DFT results

formula, symmetry, case, method, remark, result, measured
lanthanum magnesium platinum oxide (La2MgPtO6), R-3, -, r2SCAN, -, shear modulus 72.6 GPa; Young's modulus 190 GPa; Poisson ratio 0.31; density 7.95 g/cm³; hydrostatic bulk modulus 162 GPa; universal anisotropy index 0.36, -
C8H18N2O4, C2/m, -, r2SCAN+D3(BJ), -, lattice constant a 13.35 Å; lattice constant c 5.718 Å; density 1.342 g/cm³; mean distance to the nearest neighbour 1.118 Å; β of the conventional cell 102.3 °; shortest distance from H to its first shell of neighbours 1.064 Å, "a = 13.17, b = 7.182, c = 5.798 Å (single crystal, 298 K, single-crystal X-ray diffraction, on the paper's own axes)"
corundum (Al2O3), -, Hf at the Al position (HfAl), r2SCAN, -, transition level above valence band (+1/0) 5.95 eV; transition level above valence band (0/-1) 6.73 eV, -
Mg2YIn3, Cmmm, "(100) surface, 6.8 Å film", r2SCAN, -, surface energy 0.86 J/m², -
barium platinum antimonide (BaPtSb), I41md, -, r2SCAN+rVV10, -, colour CIELAB (L*) 70; colour CIELAB (a*) -1; colour CIELAB (b*) 11; colour CIELAB (C*) 11, -
"largely disordered Pt3La on top of a-Al2O3, with 4.5 interfacial O atoms per nm²", -, -, r2SCAN, a learned potential made the glass; this method failed its lab check, effective work function 4.651 eV, -
calcium actinium silver telluride (CaAcAgTe3), P21/m, Ca on the Ac site (CaAc), HSE06, -, transition level above valence band (0/-1) 0.04 eV; transition level below conduction band (0/-1) 1.44 eV, -
WRu3CoSi5, P4mm, -, PET-OMat-S (machine-learned potential), without LO-TO splitting, highest zone-center phonon frequency 448 cm⁻¹, -
Sc-Hf-Al compound ScHfAl2, P4/mmm, -, r2SCAN, -, colour CIELAB (L*) 77; colour CIELAB (a*) -1; colour CIELAB (b*) 4; colour CIELAB (C*) 4, -
ordered SrTi0.5Zr0.5O3, C2/m, -, MACE-MPA-0 (machine-learned potential), -, lowest optical phonon at the zone centre (negative if imaginary) 65.40 cm⁻¹, -
a-Pb0.5Ba0.4Bi0.1Ox, -, -, r2SCAN+rVV10, a learned potential made the glass, harmonic heat capacity (100 K) 0.147 J/(g K); harmonic heat capacity (150 K) 0.184 J/(g K); harmonic heat capacity (200 K) 0.207 J/(g K); harmonic heat capacity (250 K) 0.222 J/(g K); harmonic heat capacity (300 K) 0.232 J/(g K); harmonic heat capacity (400 K) 0.243 J/(g K), -
silver fluoride (AgF3), Im-3, -, r2SCAN, -, net magnetic moment 0.00 μB per atom, -
Nd2O2(CO3), Cmcm, -, r2SCAN, 4f moments left out, net magnetic moment 0.00 μB per atom, -
cadmium zinc sulfide (Cd2ZnS3), Imm2, Cd on the Zn site (CdZn), DD-RSH-CAM, further charges may be stable, transition level above valence band (+2/0) 0.07 eV; transition level below conduction band (+2/0) 2.89 eV, -
nickel sulfide (NiS), R-3m, -, optB86b-vdW, -, volume 15.7 Å³ per atom, NiS (R3m): volume = 14.02 Å³/atom (diffraction)
Fe-Au-Al compound Fe2AuAl3, P4/mmm, -, r2SCAN with spin–orbit coupling, -, magnetic anisotropy constant 1.17 MJ/m³; magnetic anisotropy energy 0.29 meV per magnetic atom, -